Simulation summary

Calculations on Sc6Ge2BiTe3 (C2/m) with DFT (r2SCAN) yield a shear modulus of 43.9 GPa, a Young's modulus of 109 GPa, a Poisson ratio of 0.24, a density of 5.71 g/cm³, a hydrostatic bulk modulus of 69.0 GPa and a universal anisotropy index of 0.37.
Calculations on the niobium tungsten molybdenum sulfide NbW2MoS8 (Pm, no. 6) with r²SCAN+D3(BJ) yield a density of states within about 0.4 eV of the Fermi level of 0.265 states/eV per atom.
With r²SCAN+rVV10, we obtain for the rubidium potassium zinc antimonide RbKZn2Sb2 (P-3m1, no. 164) a bulk modulus of 30 GPa.
With r²SCAN with HSE06 band edges, we obtain for C on O's site in CdGaON (Pca21) (remark: further charges may be stable) a transition level above valence band (+4/+2) of 0.41 eV, a transition level below conduction band (+4/+2) of 1.24 eV, a transition level above valence band (+2/-1) of 1.53 eV and a transition level below conduction band (+2/-1) of 0.12 eV.
Calculations on intermetallic Ho3Pd2Ga9 (Immm, no. 71) with DFT (r2SCAN) yield a bulk modulus of 100 GPa.
With r²SCAN + spin-orbit coupling, we obtain for p-type transport in InSiP3 (Pnma, no. 62) (remark: The undoped crystal's own electrons and holes change the coefficient by 10 μV/K or more up to 10¹⁸ per cm³ at 300 K, up to 10¹⁹ at 600 K and up to 10²⁰ at 900 K, and the second set's often at heavier doping and lower temperature too. Those values, of which some even have their sign reversed, hang on the gap, and on giving electrons and holes the same relaxation time. r2SCAN usually makes a gap too narrow. HSE06 gives these bands a gap of 0.50 eV) a highest power factor over relaxation time (300 K) of 5.0 ×10¹⁰ W/(m K² s), a highest power factor over relaxation time (600 K) of 13 ×10¹⁰ W/(m K² s) and a highest power factor over relaxation time (900 K) of 20 ×10¹⁰ W/(m K² s).
With DFT (r2SCAN), we obtain for intermetallic ZrPdPtIn (F-43m, no. 216) a plasma frequency of 4.67 eV, a rms Fermi velocity of 5.09 ×10⁵ m/s and a resistivity times mean free path of 12.0 ×10⁻¹⁶ Ω m².
Calculations on Ba_Sr in amorphous O60Sr20Ti20 with hybrid DFT (HSE06) (remark: this method failed its lab check; a learned potential made the glass; the carrier often lies away from the defect) yield a standard deviation over sites of the transition level above valence band (0/-1) of 0.16 eV.
With r²SCAN, from the Fermi surface, we obtain for Ti3TaNi12 (Im-3m) a mean plasma frequency of 3.00 eV.
With DFT (r2SCAN), we obtain for Zr2Ti4Cu3N3 (C2/c) an electrons per atom (filled shells, N 2p) of 4.1 and a band centre from the Fermi level (filled shells, N 2p) of -5.42 eV.
With optB88-vdW, we obtain for intermetallic ScRhPt2 (P4/mmm, no. 123) (-2% uniaxial strain along [100]) a density of states within about 0.2 eV of the Fermi level of 0.890 states/eV per atom, a mean Fermi velocity of 4.069 10⁵ m/s, an energy relative to the unstrained cell of 3.849 meV/atom and a uniaxial stress, positive in tension of -3.844 GPa.
With r²SCAN+rVV10, we obtain for vacancy-ordered double perovskite rubidium hexaiodotellurate (P4/mnc, no. 128) a band centre from the valence band top (filled shells, I 5p) of -1.37 eV.
With DFT (r2SCAN), we obtain for the cobalt ruthenium zinc nitride Co2RuZnN (P4/mmm, no. 123) a resistivity times mean free path along worst axis of 20.8 ×10⁻¹⁶ Ω m².
With DFT (r2SCAN), we obtain for the praseodymium hafnium fluoride PrHf2F11 (Ibam, no. 72) a volume of 15 Å³/atom.
Calculations on InSe(0001) [P63/mmc] on RbErO2(0001) with r²SCAN+rVV10 with HSE06 band edges (remark: 4f levels left out) yield a valence offset (film less substrate) of -0.83 eV and a conduction offset (film less substrate) of -4.80 eV.
Calculations on rocksalt manganese(II) oxide with r²SCAN+U and HSE06 yield a static dielectric constant of 21. Experiment gives MnO (Fm-3m) a static permittivity of 20.75 (rocksalt, paramagnetic, single crystal, 300 K, far-infrared reflectivity).